Simulation summary

At the MS0 level, RuW<sub>2</sub>Ta<sub>3</sub> in P3m1, no. 156 shows a density of states within about 0.2 eV of the Fermi level of 0.483 states/eV per atom.
According to HSE06, ScV3O9 in C2/c has a calculated least direct gap of 4.15 eV and a calculated band gap with spin-orbit coupling of 4.11 eV.
At the HSE06 level, Li7B18Cl in Amm2 shows a calculated least direct gap of 1.91 eV and a calculated band gap with spin-orbit coupling of 1.91 eV.
At the r2SCAN level, magnesium tetraboride (MgB<sub>4</sub>) in Pnma, no. 62 shows a distance to the next valence band of 1.91 eV.
According to r2SCAN, TiCuGeSi in P4/nmm has a bulk modulus of 135 GPa.
At the r2SCAN+rVV10 with HSE06 band edges level, a substitutional P impurity at the Si site in CdCu<sub>2</sub>SiTe<sub>2</sub>Se<sub>2</sub> in Fmm2, no. 42 shows a zero phonon line (hole capture at charge 0) of 0.74 eV, a relaxation energy (hole capture at charge 0) of 0.19 eV, a mean phonon energy (hole capture at charge 0) of 16 meV, a lower bound on the Huang Rhys factor (hole capture at charge 0) of 12.1, a classical barrier to nonradiative capture (hole capture at charge 0) of 0.38 eV and an emission peak if radiative (hole capture at charge 0) of 0.55 eV.
At the r2SCAN with HSE06 band edges level, an As-on-S antisite in sodium thioarsenite (Na<sub>3</sub>AsS<sub>3</sub>) in P2<sub>1</sub>3, no. 198 shows a zero phonon line (electron capture at charge 0) of 1.84 eV, a relaxation energy (electron capture at charge 0) of 0.60 eV, a mean phonon energy (electron capture at charge 0) of 29 meV, a lower bound on the Huang Rhys factor (electron capture at charge 0) of 20.5, a classical barrier to nonradiative capture (electron capture at charge 0) of 0.63 eV and an emission peak if radiative (electron capture at charge 0) of 1.23 eV.
According to r2SCAN, Ca3AlN3 in P4/mmm has a density of states within about 0.2 eV of the Fermi level of 0.250 states/eV per atom.
According to r2SCAN+rVV10, GaSe<sub>2</sub> in P-1, no. 2 (remark: has imaginary modes) has a most imaginary phonon frequency of -18 cm-1 and a highest phonon frequency of 316 cm-1.
According to r2SCAN, Zr<sub>5</sub>Ge<sub>3</sub> in I4/mcm, no. 140 has an elastic constant (C11) of 251 GPa, an elastic constant (C12) of 66.2 GPa, an elastic constant (C13) of 83.5 GPa, an elastic constant (C33) of 180 GPa, an elastic constant (C44) of 79.0 GPa and an elastic constant (C66) of 80.4 GPa.
According to HSE03, PdNiY<sub>2</sub>Si in Cm, no. 8 has a density of states within about 0.4 eV of the Fermi level of 0.525 states/eV per atom.
At the r2SCAN with HSE06 band edges level, a substitutional C impurity at the O site in ilmenite-type VCuO<sub>3</sub> in R-3, no. 148 (defect formation energy minimized over growth conditions) shows a formation energy with Fermi level at valence band top (charge -1) of 5.99 eV and a formation energy with Fermi level at valence band top (charge -2) of 6.97 eV.
According to HSE06+BSE, GeSiO4 in C2221 has a binding energy of the lowest direct exciton of 1.373 eV and a refractive index at 589 nm with excitons of 1.630.
According to PBEsol, IrGe in P6<sub>3</sub>/mmc, no. 194 has a formation energy of -0.27 eV per atom. Measurements on IrGe (Pnma) find a formation enthalpy of -66.2 kJ/mol (by direct synthesis calorimetry).
According to r2SCAN, NiMgSc<sub>2</sub> in P4/mmm, no. 123 has a formation energy of -0.26 eV per atom.
According to r2SCAN+SOC, conduction electrons in AlZn<sub>2</sub>CuS<sub>4</sub> in I-42m, no. 121 has a highest power factor over relaxation time (300 K) of 1.9 ×10¹⁰ W/(m K² s), a highest power factor over relaxation time (600 K) of 7.1 ×10¹⁰ W/(m K² s) and a highest power factor over relaxation time (900 K) of 20 ×10¹⁰ W/(m K² s).
At the r2SCAN+SOC level, holes in the valence band of Ga<sub>4</sub>HgAs<sub>4</sub>S in R3m, no. 160 (remark: The undoped crystal's own electrons and holes change the coefficient by 10 μV/K or more up to 10¹⁸ per cm³ at 900 K, and the second set's often at heavier doping and lower temperature too. Those values hang on the gap, and on giving electrons and holes the same relaxation time. r2SCAN usually makes a gap too narrow. HSE06 gives these bands a gap of 1.01 eV) shows a highest power factor over relaxation time (300 K) of 5.2 ×10¹⁰ W/(m K² s).
At the r2SCAN level, Al<sub>2</sub>Ca<sub>3</sub>N<sub>4</sub> in Pnna, no. 52 (300 K) shows a lattice thermal conductivity within one 100 nm grain (a) of 3.2 W/(m K), a lattice thermal conductivity within one 100 nm grain (b) of 4.6 W/(m K) and a lattice thermal conductivity within one 100 nm grain (c) of 2.7 W/(m K).
According to WC, Ti<sub>2</sub>CoS<sub>4</sub> in C2/m, no. 12 (external pressure of 2 GPa) has a density of states within about 0.2 eV of the Fermi level of 0.562 states/eV per atom.
According to r2SCAN+rVV10, ZnCaCs<sub>2</sub>As<sub>2</sub> in Ibam, no. 72 has a hole mass (along a) of 0.64 m_e, a hole mass (along c) of 2.3 m_e and a hole mass (along b) of 20 m_e.
According to HSE06+SOC, Cu2CdSnTe4 in I-42m has a undoped conductivity over relaxation time (a, 300 K) of 7e-05 ×10¹⁸ per Ω m s, a undoped conductivity over relaxation time (a, 600 K) of 0.030 ×10¹⁸ per Ω m s, a undoped conductivity over relaxation time (a, 900 K) of 0.30 ×10¹⁸ per Ω m s, a undoped conductivity over relaxation time (c, 300 K) of 7.4e-05 ×10¹⁸ per Ω m s, a undoped conductivity over relaxation time (c, 600 K) of 0.030 ×10¹⁸ per Ω m s and a undoped conductivity over relaxation time (c, 900 K) of 0.28 ×10¹⁸ per Ω m s.
At the r2SCAN level, V<sub>2</sub>YLaO<sub>8</sub> in I-4m2, no. 119 (300 K) shows a cubic forces at classical thermal displacements percent of harmonic of 14, a four phonon percent of heat carrying phonons scattering of 11 and a tunnelling percent of conductivity of 7.
According to optPBE-vdW, Ag<sub>3</sub>NO<sub>4</sub> in P-43m, no. 215 has a density of states within about 0.2 eV of the Fermi level of 0.112 states/eV per atom, a shear modulus (Hill average) of 7.40 GPa, a Young's modulus (Hill average) of 21.56 GPa, an elastic constant C11 of 108.3 GPa, an elastic constant C12 of 68.62 GPa and an elastic constant C44 of 3.27 GPa.
At the r2SCAN level, ZnTi<sub>8</sub> in I4/mmm, no. 139 shows a resistivity times mean free path along worst axis of 26.9 ×10⁻¹⁶ Ω m².
According to r2SCAN+SOC, NiTi2S4 in C2/m has an orbital moments (spins along b, Ni) of 0.053 μB and an orbital moments (spins along b, Ti) of -0.002 μB.
At the r2SCAN level, a substitutional Ge impurity at the Ti site in Ti<sub>0.3333</sub>O<sub>0.6667</sub> glass (average over sites) (remark: the same calculation in HSE06 failed its lab check; a learned potential made the glass) shows a transition level above valence band (+1/0) of 0.43 eV, a transition level above valence band (0/-1) of 2.88 eV and a transition level above valence band (-1/-2) of 3.20 eV.
According to r2SCAN, Mg<sub>4</sub>Sr<sub>2</sub>Ge<sub>3</sub>Si in P-4m2, no. 115 has a mean Bader basin volume (Sr) of 20.8 Å³, a mean Bader basin volume (Mg) of 7.2 Å³, a mean Bader basin volume (Ge) of 42.5 Å³ and a mean Bader basin volume (Si) of 34.5 Å³.
At the PBEsol level, SbInSe2 in Cm (remark: doubtful: it relaxed to a cell whose proportions differ from the given one's by over 8%) shows a lowest optical phonon at the zone centre (negative if imaginary) of 56.45 cm⁻¹.
At the r2SCAN+rVV10 level, Co<sub>2</sub>MnGe(110) [Fm-3m]/AlGaAs<sub>2</sub>(100) [P-4m2] [zincblende (110)] (remark: this method failed a lab check: work of separation) shows a work of separation of 2.25 J/m².
At the PBEsol level, Cd<sub>2</sub>ZnC<sub>3</sub>N<sub>6</sub> in C2/m, no. 12 shows a mean electronic relative permittivity of 4.764 and a long-wavelength refractive index (mean over directions) of 2.183.
At the HSE06 level, Pd<sub>3</sub>Cu<sub>2</sub>O<sub>8</sub> in C2/m, no. 12 shows a calculated least direct gap of 2.36 eV.
According to r2SCAN, a (210) slab of niobium (Nb) in Pm-3n, no. 223 has a surface energy of 2.14 J/m². Experimentally, Nb (Im-3m) has a mean surface energy of 2.1 J/m² (high temperature, printed temperature unit doubtful).